Calculated properties

We ran PET-MAD-S 1.6 (machine-learned potential) on Hf3Zr3N2 [R32] (at 6 GPa) and found that its V/N is 16.9 Å³/atom.
We ran LDA on Mo2Ta2W3 [R-3m] and found that its V/N is 15.8 Å³/atom.
We ran r2SCAN on GeNb [P213] and found that its V/N is 16.9 Å³/atom.
When CdFrLiTe2 [I-4m2] is calculated with r2SCAN+rVV10, the V/N is 34.1 Å³/atom.
We ran PBEsol on Ca4InIr [F-43m] and found that its V/N is 28.2 Å³/atom.
When CaSeO3 (calcium selenite) [P21/m] is calculated with r2SCAN+U, the V/N is 13.8 Å³/atom.
When FeGe2LiO6 [C2/c] is calculated with r2SCAN+U, the V/N is 11.4 Å³/atom. Measurements on FeGe2LiO6 (P21/c) find a volume of 11.13 Å³/atom (diffraction).
We ran r2SCAN on YRh4In3 [R-3m] and found that its V/N is 17.2 Å³/atom.
We ran PET-MAD-S 1.6 (machine-learned potential) on ZrAgAl2 [P4/mmm] and found that its V/N is 17.6 Å³/atom.
We ran r2SCAN on Ca2Pt2Sn3 [C2/m] and found that its V/N is 23.1 Å³/atom.
When AlCuPt2 [I4/mmm] is calculated with r2SCAN+SOC, the V/N is 13.7 Å³/atom.
We ran r2SCAN on Mn2O5V [C2/c] and found that its V/N is 12.2 Å³/atom.
When WIr [P4/mmm] is calculated with PET-OMAD-S (machine-learned potential), the V/N is 14.7 Å³/atom. In the lab, WIr (Pmma) shows a volume of 14.78 Å³/atom (diffraction).
We ran PET-OMAD-S (machine-learned potential) on C4HfSiZr2 [P3m1] and found that its V/N is 14.5 Å³/atom.
When CuS [F-43m] is calculated with r2SCAN+rVV10, the V/N is 17.0 Å³/atom. Experimentally, CuS (P63/mmc) has a volume of 16.96 Å³/atom (295 K, diffraction).
When Ca2PoTe [P4/mmm] is calculated with PBEsol+SOC, the V/N is 32.5 Å³/atom.
We ran r2SCAN on O4PtSn [P21212] and found that its V/N is 11.5 Å³/atom.
We ran HSE06 on CoGaHf4 [P4/mcc] and found that its V/N is 19.1 Å³/atom.
When AlLi2 [Cmcm] is calculated with r2SCAN, the V/N is 16.5 Å³/atom.
When Cu2NbTa2W [Cmmm] is calculated with HSE12s, the V/N is 15.7 Å³/atom.
We ran r2SCAN on LiZr2Co4Pd2In3 [Immm] and found that its V/N is 15.8 Å³/atom.
When Ac2K3NdTe6 [C2/m] is calculated with r2SCAN+rVV10, the V/N is 39.5 Å³/atom.
When BeCsF4Rb [P21/m] is calculated with r2SCAN, the V/N is 18.8 Å³/atom.
When bixbyite nickel(III) oxide is calculated with r2SCAN+U, the V/N is 9.4 Å³/atom.